Computed values

Crystal  Space group  expt.  Theory  Volume [Å³/atom]
TaMo<sub>7</sub>  #65  -  EAM (force field)  15.9
Cu<sub>2</sub>CdGeTe<sub>3</sub>S  #8  -  r2SCAN+rVV10  25.8
chalcopyrite silver gallium sulfide  -  volume 21.30 Å³/atom (diffraction)  PBEsol  21.2
RaTi<sub>2</sub>O<sub>5</sub>  #62  -  r2SCANh  14.1